Simulation summary

Tl₂PbVO₄ (Pnma, No. 62) / r2SCAN+U / calculated band gap 1.04 eV
Ni₄Au₂CuAgPb₈ (C2/m, No. 12), at 3 GPa / hybrid DFT (HSE06) / calculated band gap 0.00 eV
Sr2MgH6 (P-3m1), +1% uniaxial strain along [11-20] / DD-PBE0 / calculated band gap 4.05 eV
La4PdAg3 (Pmm2), -1.5% biaxial strain in the (001) plane / BLYP / calculated band gap 0.00 eV
olivine-type Cd2GeO4 (Pnma), on the r2SCAN structure / r2SCAN0 / calculated band gap 3.88 eV; vs measured: optical gap = 3.15 eV (taken as an indirect transition, at an unstated temperature, from photoelectrolysis spectra)
RhPtGa3 (Immm) / DFT (r2SCAN) / calculated band gap 0.00 eV
Ra₃In₄O₉ (R3̄m, No. 166) / hybrid DFT (HSE06) / calculated band gap 2.77 eV
WSTe, nanosheet, two layers, turned 180°, S over W / HSE06@PBE / calculated band gap 0.57 eV